Computed values

With r2SCAN+rVV10, we obtain for La3AuN [Ima2] a resistivity–mean free path product along the worst axis of 22.2 ×10⁻¹⁶ Ω m².
With DFT-LDA, we obtain for Te [Pm-3m] (at a pressure of 4.5 GPa) an atomic volume of 29.4 Å³/atom. As measured, Te (P3121) at ambient pressure has a volume of 33.99 Å³/atom (diffraction).
Calculations on Mg14InSn [P4/mmm] with r2SCAN meta-GGA yield an In 5s projected DOS at the Fermi level (states/eV per In atom) of 0.052, an In 5p projected DOS at the Fermi level (states/eV per In atom) of 0.51, a Sn 5s projected DOS at the Fermi level (states/eV per Sn atom) of 0.030 and a Sn 5p projected DOS at the Fermi level (states/eV per Sn atom) of 0.48.
With r2SCAN with HSE06 band edges, we obtain for a missing selenium atom in Mg6Se5S [C2/m] (4g (0, 0.33, 0), in the defect's most favourable growth limit) (remark: further charges may be stable) a formation energy ΔE_f with the Fermi level at the center of the bandgap of -0.05 eV.
With r2SCAN, with a whole hole, we obtain for LuFeC [P4_2/mmc] (element: C, hole: whole) (remark: may be 1 to 2 eV off in a magnet with no gap) a first inflection point of the C K-edge with a full core hole of 283.0 eV, a C K-edge first-peak energy with a full core hole of 283.6 eV and an energy of the strongest C K-edge peak (full core hole) of 287.3 eV.
Calculations on SnPb2O4 [P1] with r2SCAN+rVV10 yield a lowest ω_opt(Γ) (< 0 if imaginary) of 52.03 cm^-1.
Calculations on ZnGeF4 [R-3m] with r2SCAN meta-GGA yield a net spin moment of 0.00 Bohr magnetons per atom.
Calculations on P42/mnm SnO2(100) on F-43m SiC(100), fit 2 with r2SCAN+rVV10 yield a shortest nearest-neighbor distance across the interface of 1.52 angstrom.
With r2SCAN meta-GGA, we obtain for the (10-11) surface of Hf9Mo4Si [P63/mmc] (ending in half a plane of Mo over Hf) a surface formation energy of 2.32 J/m^2.
With HSE06+SOC, we obtain for electrons in BaAgP [P63/mmc] a max. power factor/τ (Seebeck magnitude ≥ 100 μV/K, T = 300 K) of 11 ×10¹⁰ W/(m K² s).
Calculations on Ti5Si3(10-10) on CaNb2O6(010) with r2SCAN+rVV10 yield a shortest nearest-neighbor distance across the interface of 1.88 angstrom and an interface dipole Δ of -0.368 eV.
Calculations on CH5NaO6P2 [P2_1/c] with r2SCAN+rVV10 yield a rate of change of the band gap with pressure of 156 meV/GPa, a calculated V(dE_g/dV) of -4.15 eV, a calculated direct-gap volume deformation potential a_V of -4.31 eV and a bulk modulus −V(∂P/∂V) of 26.6 GPa.
With PET-OMat-S (machine-learned potential), we obtain for In4AlPAs4 [R3m] (uniaxial [11-20] strain of -3%) a lowest ω_opt(Γ) (< 0 if imaginary) of 32.61 cm^-1.
Calculations on Mg2Pb3S3Se2 [R-3m] (-1% (10-10) biaxial strain) with MACE-MPA-0 (machine-learned potential) (remark: without LO-TO splitting) yield a top zone-centre optical mode of 288 cm^-1.
Calculations on Nb3RuCN2 [Immm] with HSE06 hybrid DFT yield a near-Fermi-level density of states (DOS, window half-width ≈ 0.2 eV) of 0.462 states/eV per atom.
Calculations on SrCoN [P4_2/mmc] (double counting: following, bands: pbesol, kelvin: 600) with PBEsol+DMFT at 600 K, paramagnetic yield a PM-state E_gap (DMFT) of 0.0 eV, a largest PM-state long-lived site magnetic moment along one axis calculated with DMFT of 1.64 μ_B and a largest equal-time local moment ⟨m_z²⟩^(1/2) from dynamical mean-field theory (DMFT) of 1.92 μ_B.
With r2SCAN meta-GGA, we obtain for MnFe2Al3 [Pmmm] an E_coh per atom of 4.14 eV per atom and a mass density of 5.21 g/cm3.
With r2SCAN meta-GGA, we obtain for NaPtAlO4 [Imma] a K_0 of 151 GPa.
Calculations on 119Sn Mössbauer spectroscopy of MgRh4Zn2Sn [P4/mmm] with r2SCAN meta-GGA yield a δ(Sn) relative to CaSnO3 or SnO2 of 1.29 mm/s, a ΔE_Q(Sn) of -0.12 mm/s, an electric field gradient V_zz at Sn of 1.39 ×10²¹ V/m² and an EFG asymmetry parameter η at the Sn site of 0.00.
Calculations on the phosphorus–phosphorus complex (P_Ge–P_Ge) in Ge-I with r2SCAN meta-GGA yield an E_b for P_Ge⁺ + P_Ge⁺ → (P_Ge-P_Ge)²⁺ (positive if bound) of -0.64 eV.
Calculations on holes in CaLaGaO4 [Pnma] with HSE06+SOC (remark: The holes are so heavy that they may hop rather than move in bands, which the calculation assumes) yield a 300 K Seebeck coefficient when doped to 1e+18 carriers per cubic centimeter of 726 μV K⁻¹, a 300 K Seebeck coefficient when doped to 1e+19 carriers per cubic centimeter of 528 μV K⁻¹, a 300 K Seebeck coefficient when doped to 1e+20 carriers per cubic centimeter of 332 μV K⁻¹ and a 300 K Seebeck coefficient when doped to 1e+21 carriers per cubic centimeter of 147 μV K⁻¹.
Calculations on MnPtO3 [R-3] with MACE-MPA-0 (machine-learned potential) yield a lowest ω_opt(Γ) (< 0 if imaginary) of 128.0 cm^-1.
With r2SCAN meta-GGA, we obtain for Rh4CuZn5 [P4/mmm] an ε_2^inter(0.5 eV) of 45, an ε_2^inter(0.75 eV) of 29, an ε_2^inter(1 eV) of 21, an ε_2^inter(1.25 eV) of 17, an ε_2^inter(1.5 eV) of 16 and an ε_2^inter(2 eV) of 16.
With GGA-PBEsol, we obtain for InAl5As3P3 [P3m1] (-1% biaxial strain in the (0001) plane) (remark: without LO-TO splitting) a top zone-centre optical mode of 456 cm^-1.
With r2SCAN meta-GGA, we obtain for Hf3Pd2Zn [P4mm] a Bader volume averaged over Hf sites of 16.6 Å³, a Bader volume averaged over Pd sites of 21.0 Å³ and a Bader volume averaged over Zn sites of 15.2 Å³.
With r2SCAN+U+rVV10, we obtain for Tutton salt Tl2Mn(SO4)2·6H2O a r.m.s. amplitude of vibration of thallium parallel to the a axis at 298 K of 0.176 angstrom, a root-mean-square displacement of thallium atoms along b at 298 K of 0.182 angstrom, a root-mean-square displacement of thallium along the c axis at 298 K of 0.184 angstrom, a r.m.s. amplitude of vibration of manganese parallel to the a axis at 298 K of 0.149 angstrom, a root-mean-square displacement of manganese atoms along b at 298 K of 0.145 angstrom and a root-mean-square displacement of manganese along the c axis at 298 K of 0.137 angstrom.
Calculations on Ba2InF8 [P-1] with r2SCAN shifted to the HSE06 gap yield a refractive index n (λ → ∞) of 1.56, an electronic dielectric constant of 2.44, a refractive index n (λ = 589 nm) of 1.59, a birefringence Δn at long wavelengths of 0.170, a birefringence at 589 nm of 0.215 and a ν_d of 26.
Calculations on a neutral native platinum interstitial in ordered PtS0.8Se1.2 [P-3m1] (60-atom supercell, elemental reference states) with r2SCAN-L (remark: doubtful: it includes the strain energy of another functional's geometry) yield a defect formation energy of 1.71 eV.
With r2SCAN+U, we obtain for Ti3O5 [C2/m] (at a temperature of 300 K) a lattice contribution to the thermal conductivity along a within one grain of size 100 nm of 4.7 W/(m·K), a phonon thermal conductivity in the b direction inside one 100 nm grain of 10 W/(m·K) and an intragrain lattice thermal conductivity along c for a grain size of 100 nm of 4.3 W/(m·K).
Calculations on TiTa2Si [Cmcm] with r2SCAN meta-GGA yield an atomic volume of 16.8 Å³/atom.
Calculations on tetragonal YTaO4 [I4_1/a] with r2SCAN meta-GGA (remark: without LO-TO splitting) yield a top zone-centre optical mode of 818 cm^-1. In experiments on YTaO4 (C2/c), the highest zone-centre phonon is 825 cm⁻¹ (powder, Raman at room temperature).
Calculations on ZnAl2As2S [Cmc2_1] with HSE06 hybrid DFT yield a formation energy from the elements of -0.72 eV per atom.